First-principles data

Crystal; Symmetry; lab value; Theory; Result
La2Au3ZnAl4; No. 115; -; r2SCAN; "shear modulus G 44.9 GPa; Young's modulus (Y) 117 GPa; Poisson's ratio ν 0.30; D_calc 8.40 g cm⁻³; hydrostatic bulk modulus 98.3 GPa; elastic anisotropy (universal index) 0.34"
RbCu2VS4; Ama2; volume = 22.71 Å³/atom (293 K, diffraction); r2SCAN+rVV10; volume 22.1 Å³/atom